Formula	Symmetry	experimental value	Theory	Result
hexagonal ScFeO3	-	ScFeO3 (R3c): ordered moment 3.71 μB (for Fe, roughly, at 5 K)	HSE06	maximum absolute local magnetic moment on Fe (atomic-sphere integration) 3.90 μB; maximum absolute local magnetic moment on O (atomic-sphere integration) 0.12 μB
IrCuBi2O8	Cmmm	-	HSE06	maximum absolute local magnetic moment on Cu (atomic-sphere integration) 0.72 μB; maximum absolute local magnetic moment on Ir (atomic-sphere integration) 0.61 μB
RbK3(O2)3	R-3c	-	HSE06	maximum absolute local magnetic moment on O (atomic-sphere integration) 0.23 μB
MoNbS4	Cmm2	-	HSE06	maximum absolute local magnetic moment on Mo (atomic-sphere integration) 0.37 μB